Crystal  Space group  System  expt.  Functional  Remark  Result
RhLaAs  P-6m2  -  -  r2SCAN  -  convex hull distance ΔE_hull 34 meV per atom; energy of cohesion 5.33 eV/atom; total density of states (TDOS) at E_F 0.65 per eV per atom; band value of the electronic specific heat coefficient 4.62 mJ/(mol K²); ρ 7.94 g cm⁻³
cubic RuSrO3  Pm-3m  double counting: following, bands: pbesol, kelvin: 600  RuSrO3 (Pnma): band gap = 0 eV (a metal, no gap), Sommerfeld coefficient = 30 mJ/(mol K²) (from 1 to 7 K, by relaxation calorimetry, on a polycrystal)  PBEsol+DMFT at 600 K, paramagnetic  -  DMFT gap in the paramagnetic phase 0.0 eV; DMFT mass enhancement 1/Z 2.30; linear specific-heat coefficient γ (DMFT, per f.u.) 39.0 mJ/(mol K²); largest dynamically screened local magnetic moment along a single axis in the paramagnetic phase (DMFT) 1.07 μB; largest equal-time local moment along one axis in DMFT 1.79 μB
Os4Ho3Si13  Pm-3n  -  -  r2SCAN  4f levels left out  convex hull distance ΔE_hull 125 meV per atom; total density of states (TDOS) at E_F 0.27 per eV per atom; band value of the electronic specific heat coefficient 12.8 mJ/(mol K²); ρ 8.01 g cm⁻³; formation energy E_f calculated with spin–orbit coupling (SOC) -0.453 eV/atom
Ca12Ba17  I-43m  -  -  r2SCAN  -  convex hull distance ΔE_hull 18 meV per atom; energy of cohesion 2.04 eV/atom; total density of states (TDOS) at E_F 0.85 per eV per atom; band value of the electronic specific heat coefficient 58.3 mJ/(mol K²); ρ 2.78 g cm⁻³
PdErAs2  P4/nmm  -  -  PBEsol+DMFT  not the ground state  Sommerfeld coefficient γ 5.644 mJ/(mol K²)
Y2Ni17  R-3m  -  Y2Ni17 (P63/mmc): density = 8.126 g/cm³ (from lattice constants)  r2SCAN  -  convex hull distance ΔE_hull 16 meV per atom; energy of cohesion 4.77 eV/atom; total density of states (TDOS) at E_F 1.04 per eV per atom; band value of the electronic specific heat coefficient 46.4 mJ/(mol K²); ρ 8.38 g cm⁻³
HfYSr2As4  P2/m  -  -  r2SCAN+rVV10  -  convex hull distance ΔE_hull 62 meV per atom; energy of cohesion 4.78 eV/atom; total density of states (TDOS) at E_F 0.34 per eV per atom; band value of the electronic specific heat coefficient 6.40 mJ/(mol K²); ρ 5.95 g cm⁻³; formation energy E_f calculated with spin–orbit coupling (SOC) -1.391 eV/atom
LaMnNi4  Cmmm  -  -  r2SCAN  -  convex hull distance ΔE_hull 19 meV per atom; energy of cohesion 4.55 eV/atom; total density of states (TDOS) at E_F 0.63 per eV per atom; band value of the electronic specific heat coefficient 8.82 mJ/(mol K²); ρ 8.03 g cm⁻³
Ti3CN2  I4/mmm  -  -  PBEsol  -  frequency of the lowest Γ-point optical mode (negative values denote imaginary frequencies) 241.1 cm^-1; average linear thermal expansion coefficient at 300 K 6.269 ppm/K; heat-capacity-weighted average of the mode Grüneisen parameters at 300 K 1.726; isobaric heat capacity C_p at T = 300 K 108.78 J/(mol K); entropy at 298.15 K 84.60 J/(mol K)
WNb3C4  Fmm2  -  -  PBEsol+DMFT  -  Sommerfeld coefficient γ 8.976 mJ/(mol K²)
AlAuSe2  Ibam  -  -  r2SCAN+rVV10  -  vibrational contribution to the entropy at 50 K 29.2 J/(mol K); vibrational contribution to the entropy at 100 K 64.0 J/(mol K); vibrational contribution to the entropy at 200 K 115.6 J/(mol K); vibrational contribution to the entropy at 298 K 150.8 J/(mol K); vibrational contribution to the entropy at 600 K 217.6 J/(mol K); vibrational contribution to the entropy at 1000 K 268.0 J/(mol K)
NiCoFe5  R3m  +4.5% biaxial strain in the (10-10) plane  -  PBEsol+DMFT  -  Sommerfeld coefficient γ 107.31 mJ/(mol K²)
Zr3Fe8Ge  R3m  -  -  r2SCAN  -  convex hull distance ΔE_hull 115 meV per atom; energy of cohesion 5.01 eV/atom; total density of states (TDOS) at E_F 0.38 per eV per atom; band value of the electronic specific heat coefficient 10.7 mJ/(mol K²); ρ 7.63 g cm⁻³
Sn2Pd5LaCa  P4/mmm  -  -  r2SCAN  -  convex hull distance ΔE_hull 90 meV per atom; energy of cohesion 4.38 eV/atom; total density of states (TDOS) at E_F 0.40 per eV per atom; band value of the electronic specific heat coefficient 8.46 mJ/(mol K²); ρ 8.37 g cm⁻³; formation energy E_f calculated with spin–orbit coupling (SOC) -0.710 eV/atom
Fe3NiPt2  C2/m  -  -  r2SCAN  -  convex hull distance ΔE_hull 82 meV per atom; energy of cohesion 5.20 eV/atom; total density of states (TDOS) at E_F 0.55 per eV per atom; band value of the electronic specific heat coefficient 7.74 mJ/(mol K²); ρ 12.95 g cm⁻³; formation energy E_f calculated with spin–orbit coupling (SOC) -0.189 eV/atom
UPaK2Te4  P2/m  -  -  r2SCAN+rVV10  -  convex hull distance ΔE_hull 9 meV per atom; energy of cohesion 4.29 eV/atom; total density of states (TDOS) at E_F 0.29 per eV per atom; band value of the electronic specific heat coefficient 5.44 mJ/(mol K²); ρ 6.14 g cm⁻³; formation energy E_f calculated with spin–orbit coupling (SOC) -1.176 eV/atom